Computed values

Q: What does TASK give for C$_{16}$H$_{10}$HgN$_4$O$_2$ (P-1)?
A: The computed smallest direct gap is 2.389 eV.

Q: What does HSE06 give for OsRuP$_4$ (P2/m)?
A: The computed smallest direct gap is 1.848 eV.

Q: What does HSEsol give for Al$_2$NP (P3m1)?
A: The computed smallest direct gap is 0.264 eV.

Task: estimate the HSE06 result for Ba$_2$SrS$_3$ (P-3m1).
Answer: computed smallest direct gap 3.458 eV

Q: What does HSE06 give for Sc$_3$AlTe$_6$ (R-3)?
A: The computed smallest direct gap is 1.553 eV.

Task: estimate the r²SCAN+D4 result for Cd$_2$Hg$_2$ZnS$_5$ (R3m) (-0.75% biaxial strain in the (0001) plane).
Answer: computed smallest direct gap 0.591 eV

Q: What does HSEsol give for Y2SeH4 (R-3m) (on the lattice of Y2SH4)?
A: The computed smallest direct gap is 2.012 eV.

Q: What does HSE06@PBE give for RbLiSe (P4/nmm)?
A: The computed smallest direct gap is 3.446 eV.

Task: estimate the HISS result for an ultrathin sheet of InGaSe$_2$ (Pmm2) (2 layers).
Answer: computed smallest direct gap 2.423 eV

Task: estimate the HSE06 result for Al2B3P4As (R3m) (-3% biaxial strain in the (0001) plane, other dimensions held).
Answer: computed smallest direct gap 2.200 eV

Q: What does HSE06 give for SrLu$_2$S$_2$H$_4$ (I4/mmm) (+1% uniaxial strain along [100])?
A: The computed smallest direct gap is 2.736 eV, the strain energy is 0.649 meV/atom and the uniaxial stress (+ tensile, − compressive) is 1.416 GPa.

Q: What does DD-r²SCANH give for C6N6O3 (P63/m)?
A: The computed smallest direct gap is 5.180 eV.

Task: estimate the HSE06 result for phenacite-type Zn$_2$GeO$_4$ (-2% uniaxial strain along [0001]).
Answer: computed smallest direct gap 4.053 eV, strain energy 3.012 meV/atom and uniaxial stress (+ tensile, − compressive) -3.598 GPa
In the lab, unstrained Zn2GeO4 (R-3) shows a band gap of 4.4 eV (powder, diffuse reflectance).

Task: estimate the HSE12s result for Ba$_2$HfGeO$_6$ (P4/mmm).
Answer: computed smallest direct gap 5.269 eV and median energy of optical transitions 11.69 eV

Q: What does SCAN+rVV10 give for the (100) surface of ScSbTe (I4/mmm) (4.1 Å film)?
A: The computed smallest direct gap is 0.811 eV.

Task: estimate the DD-RSH-CAM result for Mg$_4$Zn$_4$S$_7$Se (P3m1).
Answer: computed smallest direct gap 3.922 eV

Task: estimate the HSE06 result for Ge$_4$Zn$_2$O$_4$Br$_3$Cl (P1).
Answer: computed smallest direct gap 3.371 eV

Task: estimate the HSE06 result for Pb$_3$MgSe$_2$Te$_2$ (R3m).
Answer: computed smallest direct gap 1.018 eV

Task: estimate the HSE06@PBE result for BaSrNH (Cm) (+2% biaxial strain in the (010) plane).
Answer: computed smallest direct gap 2.881 eV

Task: estimate the DD-PBE0 result for K$_2$CaBr$_4$ (I4/mmm).
Answer: computed smallest direct gap 6.902 eV

Task: estimate the PBE0-1/3+SOC result for Na3H2F (Immm).
Answer: computed smallest direct gap 7.637 eV, G$_H$ 24.25 GPa, polycrystalline Young's modulus (Hill) 57.76 GPa, polycrystalline Poisson's ratio ν (Hill average) 0.191, polycrystalline P-wave velocity 5.804 km/s and transverse sound velocity v$_t$ of the polycrystalline aggregate 3.587 km/s

Task: estimate the PBEsol result for monoclinic Al₂SeSTe (Cc).
Answer: computed smallest direct gap 2.496 eV

Q: What does HSE06 give for RuIn$_3$ (P4$_2$/mnm) (+2.4% biaxial strain in the (110) plane, other dimensions held)?
A: The computed smallest direct gap is 0.964 eV.

Q: What does HSE06 give for TlIF$_6$ (R-3m)?
A: The computed smallest direct gap is 4.835 eV, the orientationally averaged effective hole mass (harmonic average) is 3.946 m₀ and the median energy of optical transitions is 9.213 eV.

Q: What does TASK give for TlSbF$_4$ (C2) (+2% biaxial strain in the (001) plane)?
A: The computed smallest direct gap is 5.971 eV.

Task: estimate the optB88-vdW result for RbNa$_2$TaSe$_4$ (I-42m).
Answer: computed smallest direct gap 1.961 eV

Task: estimate the r2SCAN result for Cs$_2$TlCl$_3$ (Immm).
Answer: computed smallest direct gap 4.541 eV

Q: What does HSE06 give for In$_2$Al$_3$P$_3$As$_2$ (R3m) (on the lattice of In2Ga3P3As2)?
A: The computed smallest direct gap is 1.835 eV.

Q: What does B3LYP give for MgHfSiO$_5$ (Cc)?
A: The computed smallest direct gap is 6.626 eV.

Task: estimate the GLLB-SC result for BaSrCaSeO$_6$ (F-43m).
Answer: computed smallest direct gap 5.184 eV

Task: estimate the HSE06 result for AgAl$_3$Bi$_2$Te$_2$ (P-4m2).
Answer: computed smallest direct gap 0.702 eV

Task: estimate the GW (G0W0 from HSE06) result for TlHfS$_2$Cl (P2$_1$/m).
Answer: computed smallest direct gap 2.724 eV